Q: What does r2SCAN give for Rh$_3$La$_4$Ge [#25]?
A: The E$_f$ is -0.80 eV atom⁻¹.

Q: What does r²SCAN+U give for V$_3$Sr$_3$Ba$_2$O$_{13}$ [#2]?
A: The bulk modulus B$_0$ is 70 GPa.

Q: What does r2SCAN give for CaGe(PO4)2 [C2/c] (at 600 K)?
A: The κ$_L$ is 2.4 W/(m K), the lattice contribution to thermal conductivity in the isotopically pure limit is 2.4 W/(m K), the lattice thermal conductivity of a polycrystal with 100 nm grains is 2.2 W/(m K), the lattice thermal diffusivity α$_L$ is 0.78 mm²/s, the C$_V$ is 3.09 MJ/(m³ K) and the mode-heat-capacity-weighted average anharmonic linewidth as a percentage of frequency is 4.1.

Q: What does r2SCAN give for Sn$_3$Ti$_2$Zr$_3$ [#193]?
A: The interband contribution to ε$_2$ at 3 eV is 11 and the interband contribution to ε$_2$ at 5 eV is 8.7.

Q: What does r²SCAN+rVV10 give for NbScS$_4$ [#12]?
A: The solar absorptivity of the opaque material is 62 %, the luminous transmittance of a 10 nm thick film is 35 %, the spectral width of the indefinite-permittivity range is 0.00 eV and the average interband ε₂ between 800 and 2500 nm is 5.2.

Q: What does r2SCAN give for LaZrCu [Cmcm]?
A: The dip position in the reflection spectrum is 620 nm and the reflectance at the dip is 56 %.

Q: What does r2SCAN give for Sr8MgZn2 [C2/m]?
A: The minimum strontium–zinc bond distance d$_{min}$ is 3.34 Å and the minimum strontium–magnesium bond distance d$_{min}$ is 3.69 Å.

Q: What does r²SCANh give for SnTi$_{16}$Zn$_{15}$O$_{48}$ [#146]?
A: The calculated energy gap is 1.75 eV.

Q: What does r²SCAN with spin–orbit coupling give for holes in CdZnTe2 [Cm]?
A: The S (600 K, doping 1e+18 cm⁻³) is 554 uV/K, the S (600 K, doping 1e+19 cm⁻³) is 359 uV/K, the S (600 K, doping 1e+20 cm⁻³) is 179 uV/K and the S (600 K, doping 1e+21 cm⁻³) is 59 uV/K.

Q: What does vdW-DF-cx give for osmium [#194]?
A: The isotropic modulus of rigidity is 278 GPa, the polycrystalline Young's modulus E is 686 GPa, the ν$_{iso}$ is 0.234, the single-crystal elastic constant C11 is 784 GPa, the single-crystal elastic constant C12 is 240 GPa and the single-crystal elastic constant C13 is 235 GPa.
Experimentally, it has a shear modulus of 275.2 GPa (single crystal, Hill average of measured single-crystal constants), a Young's modulus of 620 GPa (hexagonal, 298 K), a Poisson's ratio of 0.25 (hexagonal, 293 K), a C11 of 749.5 GPa (single crystal, 300 K), a C12 of 229.9 GPa (single crystal, 300 K) and a C13 of 217.8 GPa (single crystal, 300 K).

Q: What does DD-RSH-CAM give for a vacancy on the potassium sublattice ($\mathrm{V_{K}}$) in ZrK$_2$Si$_3$O$_9$ [#176] (remark: further charges may be stable)?
A: The (0/-1) acceptor level above the valence band is 2.50 eV and the (0/-1) acceptor level below the conduction band is 6.62 eV.

Q: What does rVV10 give for Si$_6$H$_{12}$N$_3$OP [#160]?
A: The bulk modulus B$_0$ is 12 GPa.